DFT results

DFT (r2SCAN) gives PbCd2NpO6 (R3, #146) a net magnetic moment μ of 0.00 μB per atom.
hybrid DFT (HSE06) predicts that LiInBr4 (P-42c, #112) has a calculated VBM–CBM gap of 4.08 eV.
r2SCAN+rVV10 with HSE06 band edges gives NaMgAs(001) (P4/nmm)/SnO2(100) (P4_2/mnm) a ΔEv (NaMgAs relative to SnO2) of 3.24 eV and a ΔEc (NaMgAs relative to SnO2) of 2.15 eV.
SevenNet-l3i5 (machine-learned potential) predicts that CsIrO2 (P-3m1, #164) has a Voigt–Reuss–Hill shear modulus of 44.07 GPa, a VRH-averaged elastic modulus E of 120.4 GPa, a C11 of 298.2 GPa, a C12 of 143.7 GPa, a C13 of 61.98 GPa and a C33 of 245.4 GPa.
r2SCAN+rVV10 predicts that Cs3Pm3PaS8 (R-3m) has a volume of 32.2 Å^3/atom.
r2SCAN+rVV10 with HSE06 band edges predicts that RbCaF3(100) (Pm-3m)/AgSbF6(100) (Ia-3) has a ΔEv (RbCaF3 relative to AgSbF6) of -1.12 eV and a ΔEc (RbCaF3 relative to AgSbF6) of 4.26 eV.
DFT (r2SCAN) gives BaSr2Hf2O7 (I4/mmm, #139) a dNN(Hf–O) of 2.05 Å, a dNN(Sr–O) of 2.40 Å and a dNN(Ba–O) of 2.93 Å.
SevenNet-0 (machine-learned potential) gives FeNiF6 (R-3) (at 2 GPa) a volume of 12.2 Å^3/atom.
r2SCAN+rVV10 gives ZrBr2Cl2 (P2/c, #13) a CBM effective mass of 4.90 m₀.
DFT (r2SCAN) predicts that YMg15 (P-6m2, #187) has an average Bader volume of Y of 23.5 Å3 and an average Bader volume of Mg of 21.6 Å3.
r2SCAN+D3 gives orthorhombic YAlO3 a volume of 10.1 Å^3/atom. Measurements on YAlO3 (P63/mmc) find a volume of 12.34 Å³/atom (diffraction).
DFT (r2SCAN) predicts that Sr3AuAl3Ge2 (P-62m, #189) has a bulk modulus B0 of 57 GPa.
B3LYP predicts that Sn2Be2SSe3 (P3m1) has a calculated Eg (direct) of 1.164 eV.
DFT (r2SCAN) gives the 119Sn Mössbauer spectrum of Ca3AuSn2 (P4/mmm) a Sn isomer shift relative to CaSnO3 or SnO2 of 2.22 mm/s, a quadrupole splitting ΔEQ of Sn of 1.78 mm/s, a Vzz(Sn) of -21.5 ×10²¹ V/m² and a Sn-site field-gradient asymmetry parameter of 0.00.
r2SCAN+U shifted to the HSE06 gap gives MnCrAsO6 (P4_2nm, #102) a n∞ of 2.37, an ε∞ of 5.63, a refractive index n (λ = 589 nm) of 2.50, a long-wavelength refractive-index anisotropy of 0.166, an optical anisotropy Δn (589 nm) of 0.173 and a threshold energy for direct absorption of 1 per micrometer of 2.96 eV.
r2SCAN+U predicts that MgFeInO4 (Imma, #74) (300 K) has an ω at 50% κph accumulation of 65 cm⁻¹ and an ω at 90% κph accumulation of 172 cm⁻¹.